First-principles data

## rhombohedral ZrNbP3O12 (space group R3c, no. 161)
r2SCAN results
remark: signs depend on the cell's orientation
second-order NLO tensor element d33: -2.48 pm/V
second-order NLO tensor element d22: 1.33 pm/V
second-order NLO tensor element d31: 0.80 pm/V

## hexagonal In3CuCa3Ge2 (space group P-62m, no. 189)
r2SCAN results
mean interband ε″ (800–2500 nm): 27

## orthorhombic AuBiO3 (space group Pbcm, no. 57), evaluated at temperature T = 300 K
r2SCAN results
a-axis lattice thermal conductivity: 0.92 W/m-K
lattice thermal conductivity along the b axis: 1.5 W/m-K
c-axis phonon thermal conductivity k_ph: 2.5 W/m-K

## sodium chloride (100) grown on silicon (110), coincidence cell 3
r²SCAN+rVV10 results
interfacial work of separation: 0.160 J/m²
shortest film–substrate distance: 3.29 Å
interface dipole barrier: -0.353 eV

## Ca3Y2ScSe6 (space group C2/m)
r2SCAN results
real part of the dielectric function at 633 nm: 0.24
dielectric loss factor ε″ at 633 nm wavelength: 1.8

## trigonal WSeS (space group P-3m1, no. 164), Se_W
r²SCAN+rVV10 with HSE06 band edges results
E(0/1-) - E_VBM: 0.72 eV
E_CBM - E(0/1-): 0.67 eV
E(1-/2-) - E_VBM: 1.31 eV
E_CBM - E(1-/2-): 0.08 eV

## rhombohedral Au6Pd12Hf (space group R-3, no. 148)
r2SCAN results
Fermi-level density of states: 0.39 per eV per atom

## rhombohedral WAg3O3F3 (space group R3, no. 146)
r2SCAN results
E_hull: 0.0 meV/atom
cohesion energy: 4.42 eV per atom
D_calc: 7.25 g/cm³
spin-orbit-corrected formation energy per atom: -1.642 eV per atom

## orthorhombic B2PAs (space group Pmc2_1, no. 26), biaxially strained by -1.2% in the (001) plane
MN12-SX results
calculated bandgap energy: 1.4 eV

## amorphous WO3, As_W
HSE06 results
remark: this method failed its lab check; a learned potential made the glass; often metastable
standard deviation of the (-1/-2) charge transition level above the VBM across sites: 0.35 eV

## tetragonal In2AuSc3 (space group P4/mmm, no. 123)
r2SCAN results
elastic modulus c11: 116 GPa
elastic modulus c12: 58.3 GPa
elastic modulus c13: 69.6 GPa
elastic modulus c33: 105 GPa
elastic modulus c44: 57.7 GPa
elastic modulus c66: 53.7 GPa

## monoclinic HfF4
r2SCAN results
position of the strongest infrared absorption band: 502 cm-1
integrated molar absorption coefficient of the strongest IR band: 316 km/mol
sum of infrared (IR) band intensities: 2035 km/mol
maximum polar-mode LO frequency ω_LO: 688 cm-1

## monoclinic N2H7ZnPO4 (space group P2_1/c, no. 14)
r²SCAN+rVV10 results
shear modulus: 17.8 GPa
tensile modulus: 45.7 GPa
negative ratio of transverse to axial strain: 0.29
D_calc: 2.53 g/cm³
modulus of hydrostatic compression: 35.7 GPa
A^U: 0.42

## Ga3OCl5 (space group P-1)
BSE on r²SCAN results
O K-edge XLD: 5.84 Mb
energy of the first O K-edge peak below the conduction band minimum (BSE): 1.1 eV

## Mg2Pd8Bi (space group Immm)
r2SCAN results
average Mg Bader charge: 1.60 e
average Pd Bader charge: -0.48 e
average Bi Bader charge: 0.68 e

## orthorhombic Zn7Ag5Ca (space group Imm2, no. 44)
r2SCAN results
average Ca Bader charge: 1.43 e
average Ag Bader charge: -0.39 e
average Zn Bader charge: 0.08 e

## monoclinic PuHgO4 (space group P2_1/c, no. 14)
r²SCAN+U results
on-site magnetic moment m_Pu: 1.88 μB

## orthorhombic PdRh2W (space group Pmmn, no. 59)
r2SCAN results
calculated bandgap energy: 0.0 eV

## CdCl2-type NiI2 (space group R-3m, no. 166)
rVV10 results
formation energy per atom: -0.1 eV per atom
observed: formation enthalpy = -96.42 kJ/mol (298.15 K, value selected in a critical review of measurements)

## D022 Pd3Ta
r2SCAN results
shear modulus: 92.5 GPa
tensile modulus: 245 GPa
negative ratio of transverse to axial strain: 0.32
D_calc: 13.7 g/cm³
modulus of hydrostatic compression: 231 GPa
A^U: 0.73

## cubic WNb (space group Fd-3m, no. 227)
HSE06 results
density of states N(E) averaged over approximately E_F ± 0.2 eV: 0.624 states/eV per atom
mean carrier speed at the Fermi energy: 7.742 10⁵ m/s

## sodium (110) bonded to strontium fluoride (111)
r²SCAN+rVV10 results
remark: this method failed a lab check: a work of adhesion's change between two substrates
interfacial work of separation: 0.270 J/m²
metal–substrate work of adhesion W_a (not exceeding 2σ_metal): 0.271 J/m²
wetting angle: 88.2 °

## tetragonal LiRbS (space group P4/nmm, no. 129)
HSE06 results
calculated smallest direct band-gap energy E_g,dir: 3.91 eV
calculated SOC-corrected band gap: 3.80 eV

## SrYCoO4 (space group I4mm)
r²SCAN+U results
Pugh's ratio B/G: 1.60
compressional wave velocity: 7.24 km/s
shear wave velocity: 4.23 km/s
average sound velocity: 4.69 km/s
Debye temperature T_D: 613 K
κ_L,min: 1.7 W/m-K

## BeZn6Se7 (space group R3m)
PET-OMat-S (machine-learned potential) results
remark: without LO-TO splitting
highest Γ-point phonon frequency: 512 cm-1

## hexagonal Al3Ga2SrBa2 (space group P6_3/mmc, no. 194)
r2SCAN results
V_zz(Al): 0.82 ×10²¹ V/m²
EFG asymmetry (Al): 0.16
Al NQCC (absolute value): 2.91 MHz
Al NQR frequency ν_NQR (highest line): 0.868 MHz

## tetragonal RhTi (space group P4/mmm, no. 123)
r²SCAN+rVV10 results
remark: the magnetic order is undecided
magnetic moment: 0.0 Bohr magnetons per atom

## monoclinic Sm2C3N6 (space group C2/m, no. 12), hole transport
HSE06 results
S at carrier concentration 1e+18 cm⁻³ and T = 900 K: 766 μV K⁻¹
S at carrier concentration 1e+19 cm⁻³ and T = 900 K: 568 μV K⁻¹
S at carrier concentration 1e+20 cm⁻³ and T = 900 K: 371 μV K⁻¹
S at carrier concentration 1e+21 cm⁻³ and T = 900 K: 180 μV K⁻¹

## triclinic C25H32N2O7 (space group P1, no. 1)
r²SCAN+rVV10 results
average C Bader charge: 0.32 e
average H Bader charge: 0.04 e
average O Bader charge: -1.09 e
average N Bader charge: -0.95 e

## monoclinic ordered Ba0.5Sr0.5Sb (space group Cm, no. 8)
r²SCAN+rVV10 results
formation energy per atom: -1.1 eV per atom

## SrAg4 (space group I4/mmm), -0.8% biaxial strain in the (100) plane
PET-MAD-S 1.6 (machine-learned potential) results
volume: 23 Å³/atom

## tetragonal Mg2B24C (space group P-4n2, no. 118), P_C, growth conditions giving the lowest defect formation energy
r²SCAN with HSE06 band edges results
midgap formation energy: 1.26 eV